First-principles data

1. K2ZnI4 (#4): r2SCAN meta-GGA density ρ 3.68 g/cc, energy relative to competing phases -12 meV/atom, cohesive energy 2.46 eV/atom
2. NiRuAl2 (#123): DFT-LDA cell volume per atom 12.2 Å³ per atom
3. KMnF6 (#12): r²SCAN+U fit to orders, Monte Carlo TC from Jij fitted to energies of spin configurations 28 K
4. ThOS (P4/nmm): r²SCAN+rVV10 E_f -3.41 eV/atom
5. Hg3SO4 (#11): HSE06 hybrid DFT calculated electronic band gap 1.87 eV
6. α-GeTe (#160), (0001) in-plane biaxial strain of +1.5%: rSCAN cell volume per atom 28.3 Å³ per atom [observed: unstrained GeTe (Fm-3m): volume = 26.81 Å³/atom (diffraction)]
7. Nd3Eu3B5O15 (P63mc): a learned potential, quasi-harmonic to first order, on a structure that the potential relaxed and DFT didn't average linear thermal expansion coefficient at 300 K (machine-learning potential) 10.1 ppm/K, average Grüneisen parameter at 300 K from a machine-learning potential 1.35, (∂P/∂T)_V at 300 K from a machine-learned interatomic potential 3.02 MPa/K, αa(300 K) from a machine-learned interatomic potential 4.4 ppm/K, αb (300 K, MLIP) 4.4 ppm/K, αc (300 K, MLIP) 21.6 ppm/K
8. KScF4 (#38): r2SCAN meta-GGA calculated electronic band gap 6.58 eV
9. ordered Ga0.5Al1.5O3 (#146), strained +4.5% in shear between [1-100] and [11-20]: HSE06 hybrid DFT calculated electronic band gap 6.29 eV [observed: Ga0.5Al1.5O3 (alloy, R-3c): band gap = 7.88 eV (film, XPS energy-loss onset)]
10. Mn3Co3B2C (P-6): r2SCAN meta-GGA largest atomic magnetic moment 3.07 Bohr magnetons, saturation magnetic polarisation Js 1.77 T, modulus of the electron spin polarization P(EF) 59 %, energy of the lowest non-ferromagnetic order relative to the ferromagnetic state 99 meV per magnetic atom
11. K2Ga4O7 (#162): r2SCAN meta-GGA calculated Eg^dir 3.86 eV
12. ScAlN2 (P3m1), -3% biaxial strain in the (0001) plane: DFT (PBEsol) lattice strain Δd/d0 of the (0001) planes 3.827 %
13. In2Ga3As3Sb2 (R3m): PBEsol+D3(BJ) calculated electronic gap between occupied and empty levels 0.000 eV
14. Mo2TaC2N (P-3m1): r2SCAN meta-GGA lowest zone-center optical phonon frequency (negative if imaginary) 70.30 cm-1
15. double perovskite Cs2NaScBr6: r²SCAN with spin-orbit coupling, ΔSCF scaled to measurement A-band (¹S_0 → ³P_1) absorption energy EA of trivalent bismuth 3.40 eV
16. AlRhCu6 (P-6m2): DFT (PBEsol) lowest zone-center optical phonon frequency (negative if imaginary) 101.0 cm-1, ρph(300 K) in the ab plane 13.66 μΩ cm, c-axis resistivity due to electron-phonon scattering at 300 K 4.830 μΩ cm, dimensionless electron–phonon coupling λel-ph 0.182, electron mean free path λ (300 K) 15.29 nm
17. Li3In2 (#166): DFT-LDA N(E) within ~0.2 eV of EF 0.210 states/eV per atom
18. NaCaZr2F11 (#12): r2SCAN meta-GGA calculated Eg^dir 7.12 eV
19. AlBP2 (#160): HSE06@PBE calculated electronic band gap 1.21 eV
20. HfSnO4 (#141): r2SCAN meta-GGA density ρ 7.746 g/cc, average distance from each atom to its closest neighbor 1.962 Å, a 6.735 Å, cell parameter along the c axis 6.828 Å, mean distance d_avg of the 4 nearest atoms from the Sn site 1.937 Å
21. Li2LaAl4 (#166): DFT (PBEsol) density ρ 3.16 g/cc, total density of states (TDOS) at EF 0.28 per eV per atom
22. Os3Ga2B2 (#65): DFT (PBE) density ρ 14.39 g/cc, energy relative to competing phases 379 meV/atom, cohesive energy 5.99 eV/atom, total density of states (TDOS) at EF 0.48 per eV per atom
23. L12 LuPt3 (Pm-3m): r2SCAN meta-GGA calculated electronic band gap 0.00 eV
24. α-BiB3O6 (#5): r2SCAN meta-GGA hydrogenic donor binding energy 267.45 meV, aB* of a hydrogen-like donor 3.6 Å, static permittivity εs in the screened Coulomb potential of a point charge 8.1